According to r²SCAN, BCo2 (#62) has a volume of 9 Å³/atom. Experiment gives BCo2 (I4/mcm) a volume of 8.85 Å³/atom (diffraction).

According to GGA-PBEsol, CaSn2Se2S (Amm2) has a volume of 25 Å³/atom.